{"compound": "Si₀.₈₉Ca₀.₁₁O₁.₈₉ glass", "method": "r2SCAN+rVV10", "remark": "a learned potential made the glass", "electronic contribution to the dielectric constant": 2.29, "static dielectric constant": 4.93}
{"compound": "NdSb(100)/In₂O₃(100) stack", "method": "r2SCAN+rVV10", "shortest interatomic distance across the interface [Å]": 2.26}
{"compound": "Rb₃Ag₂NpBr₉", "space_group": "P-3m1", "method": "HSE06", "calculated E_g^dir [eV]": 1.39}
{"compound": "BaSr₂RuO₅", "space_group": "Immm", "system": "99Ru Mössbauer parameters", "method": "r2SCAN", "Ru IS vs. Ru metal [mm/s]": -0.28, "quadrupole coupling eQV_zz at the Ru site [mm/s]": -0.77, "ruthenium electric field gradient (V_zz) [×10²¹ V/m²]": -9.89, "η_Q(Ru)": 0.39}
{"compound": "Fe₂Pd₈Ag (100) surface", "space_group": "C2/m", "system": "t_film = 6.6 Å", "method": "PBEsol", "near-Fermi-level density of states (DOS, window half-width ≈ 0.2 eV) [states/eV per atom]": 0.759, "spin polarisation in the vicinity of the Fermi level [%]": -31.72}
{"compound": "Li2Co(SO4)2", "space_group": "P21/c", "method": "HSE06", "electronic dielectric constant": 2.49, "real part of the refractive index": 1.58, "double refraction": 0.013, "optical reflectivity at photon energies below E_g": 0.050, "electronic polarisability [Å³ per formula unit]": 11.9}
{"compound": "BaAg₂SnS₄", "space_group": "I222", "method": "LAK", "a [Å]": 7.007, "lattice parameter b [Å]": 7.341, "length of lattice vector c [Å]": 8.315, "experimental value": "a = 6.885, b = 7.122, c = 8.136 Å (single crystal, single-crystal X-ray diffraction, on the paper's own axes)"}
{"compound": "TlBaBr₃", "space_group": "Cmcm", "method": "r2SCAN+rVV10", "distance to the convex hull [meV/atom]": 87, "E_coh [eV atom⁻¹]": 3.63, "mass per unit volume [g cm⁻³]": 5.10, "spin-orbit-corrected formation energy per atom [eV atom⁻¹]": -1.790}
{"compound": "Sn(100)/hexagonal CdS(11-20) stack", "method": "r2SCAN+rVV10", "remark": "this method failed a lab check: work of separation", "work of interfacial separation [J m⁻²]": 0.47}
{"compound": "CaYSb", "space_group": "I4/mmm", "method": "r2SCAN", "Curie temperature (Tc) [K]": 125, "T_MF [K]": 169, "Curie–Weiss θ [K]": 169, "width of the magnon spectrum [meV]": 223}
{"compound": "Ta₂VO₆", "space_group": "C2/m", "method": "r2SCAN+U", "vibrational Helmholtz free energy at 50 K [meV/atom]": 69, "vibrational Helmholtz free energy at 100 K [meV/atom]": 67, "vibrational Helmholtz free energy at 200 K [meV/atom]": 58, "vibrational Helmholtz free energy at 298 K [meV/atom]": 40, "vibrational Helmholtz free energy at 600 K [meV/atom]": -47, "vibrational Helmholtz free energy at 1000 K [meV/atom]": -218}
{"compound": "Th₂SCl₂", "space_group": "R-3m", "method": "r2SCAN+rVV10", "K_0 [GPa]": 39}